ZrCl₄ (Pca2₁, No. 29) by HSE06 → calculated lowest direct bandgap 4.85 eV, bandgap calculated with spin–orbit coupling (SOC) 4.84 eV
OsSeS (Pca2₁, No. 29) by HSE06 → calculated lowest direct bandgap 0.81 eV, bandgap calculated with spin–orbit coupling (SOC) 0.43 eV
CsCe₂Br₇ (Pnma, No. 62) by HSE06 → calculated lowest direct bandgap 4.34 eV
SrWF5 (C2/c) by r2SCAN+U → calculated lowest direct bandgap 3.38 eV, bandgap calculated with spin–orbit coupling (SOC) 3.31 eV
CuInTeS (I2₁2₁2₁, No. 24) by HSE06 → calculated lowest direct bandgap 0.92 eV, crystal density 5.44 g cm⁻³, formation energy with respect to competing phases 48 meV per atom
Na₂Ca₃PaTe₆ (C2/m, No. 12) by HSE06 → calculated lowest direct bandgap 2.51 eV
Ta3Sb(PO4)6 (R3) by HSE06 → calculated lowest direct bandgap 3.58 eV, bandgap calculated with spin–orbit coupling (SOC) 3.51 eV, calculated direct gap E_g,dir with spin-orbit coupling included 3.51 eV
TlCaBrCl₂ (Cmcm, No. 63) by r2SCAN+rVV10 → calculated lowest direct bandgap 4.22 eV, bandgap calculated with spin–orbit coupling (SOC) 3.85 eV
CuCr₂P₂N₅ (Cmc2₁, No. 36) by HSE06 → calculated lowest direct bandgap 1.98 eV
Ba₂BePaS₅ (P2₁, No. 4) by HSE06 → calculated lowest direct bandgap 1.58 eV
GaSO₃Cl₂F (Cm, No. 8) by HSE06 → calculated lowest direct bandgap 5.95 eV
RaMnP₂O₇ (P1̄, No. 2) by r2SCAN+U → calculated lowest direct bandgap 4.35 eV, bandgap calculated with spin–orbit coupling (SOC) 4.35 eV
Na2SrGeS4 (R3c) by HSE06 → calculated lowest direct bandgap 3.82 eV, bandgap calculated with spin–orbit coupling (SOC) 3.82 eV; vs measured: optical gap = 3.8 eV (at an unstated temperature, from the absorption edge)
CsP (P2₁2₁2₁, No. 19) by HSE06 → calculated lowest direct bandgap 1.51 eV, bandgap calculated with spin–orbit coupling (SOC) 1.51 eV
O'3-NaNiO₂ (C2/m, No. 12) by r2SCANh → calculated lowest direct bandgap 1.93 eV
AlSCl (Pca2₁, No. 29) by HSE06 → calculated lowest direct bandgap 5.75 eV, bandgap calculated with spin–orbit coupling (SOC) 5.63 eV